Simulation summary

We ran r²SCAN+rVV10 on ZnS2O6F2 (space group #147) and found that its dE_g/dP is 48.4 meV/GPa, its calculated band-gap deformation potential dE_g/d ln V is -1.15 eV, its calculated volume deformation potential of the minimum direct band gap is -1.09 eV and its K is 23.9 GPa.
We ran r²SCAN+rVV10 on cotunnite-type PbBr2 (space group #62) and found that its dE_g/dP is 26.0 meV/GPa, its calculated band-gap deformation potential dE_g/d ln V is -0.69 eV, its calculated volume deformation potential of the minimum direct band gap is -0.76 eV and its K is 26.5 GPa.
When Mg2IrH7 (space group #166) is calculated with r2SCAN meta-GGA, the dE_g/dP is -17.7 meV/GPa, the calculated band-gap deformation potential dE_g/d ln V is 0.78 eV, the calculated volume deformation potential of the minimum direct band gap is 0.61 eV and the K is 44.2 GPa.
When K2RuONBr5 (space group #62) is calculated with r²SCAN+rVV10, the dE_g/dP is -5.7 meV/GPa, the calculated band-gap deformation potential dE_g/d ln V is 0.10 eV, the calculated volume deformation potential of the minimum direct band gap is 0.08 eV and the K is 17.6 GPa.
We ran r²SCAN+rVV10 on Cd4Te3S (space group #31) and found that its dE_g/dP is 62.0 meV/GPa, its calculated band-gap deformation potential dE_g/d ln V is -2.90 eV, its calculated volume deformation potential of the minimum direct band gap is -2.90 eV and its K is 46.7 GPa.
When Sr2MoO5 (space group #12) is calculated with r2SCAN meta-GGA, the dE_g/dP is -161 meV/GPa, the calculated band-gap deformation potential dE_g/d ln V is 4.84 eV, the calculated volume deformation potential of the minimum direct band gap is 4.84 eV and the K is 30.0 GPa.
When Mg3Hf2ZrN6 (space group #12) is calculated with r2SCAN meta-GGA, the dE_g/dP is -9.5 meV/GPa, the calculated band-gap deformation potential dE_g/d ln V is 1.84 eV, the calculated volume deformation potential of the minimum direct band gap is 1.66 eV and the K is 193 GPa.
We ran r²SCAN+U on CuMg2Co3O8 (space group #160) and found that its dE_g/dP is 0.8 meV/GPa, its calculated band-gap deformation potential dE_g/d ln V is -0.15 eV, its calculated volume deformation potential of the minimum direct band gap is 0.22 eV, its volume scaling exponent of the magnetic moment is 0.26 and its K is 193 GPa.
We ran r²SCAN+rVV10 on Sr2BiGaSe5 (space group #36) and found that its dE_g/dP is -19.8 meV/GPa, its calculated band-gap deformation potential dE_g/d ln V is 0.88 eV, its calculated volume deformation potential of the minimum direct band gap is 0.65 eV and its K is 44.5 GPa.
When δ-CsPbI3 is calculated with r²SCAN+rVV10, the dE_g/dP is -24.2 meV/GPa, the calculated band-gap deformation potential dE_g/d ln V is 0.39 eV, the calculated volume deformation potential of the minimum direct band gap is 0.31 eV and the K is 15.9 GPa. In the lab, it shows a bulk modulus of 14 GPa (powder, synchrotron XRD in a diamond anvil cell).
When Sc2O2S (space group #70) is calculated with r2SCAN meta-GGA, the dE_g/dP is 10.0 meV/GPa, the calculated band-gap deformation potential dE_g/d ln V is -1.48 eV, the calculated volume deformation potential of the minimum direct band gap is -1.48 eV and the K is 148 GPa.
We ran r2SCAN meta-GGA on La2Ti2O5Se2 (space group #12) and found that its dE_g/dP is -73.3 meV/GPa, its calculated band-gap deformation potential dE_g/d ln V is 5.65 eV, its calculated volume deformation potential of the minimum direct band gap is 5.66 eV and its K is 77.1 GPa.